Simulation summary

ferroelectric NaNO₂
functional: BEEF-vdW, Reuss's bound, as under hydrostatic pressure
bulk modulus B0: 26 GPa
expt.: bulk modulus = 21.9 GPa (single crystal, X-ray diffraction in a diamond anvil cell)

monoclinic Ba₃SrBi₂In₂S₁₀ (#8)
functional: DFT-PBEsol
bulk modulus B0: 44 GPa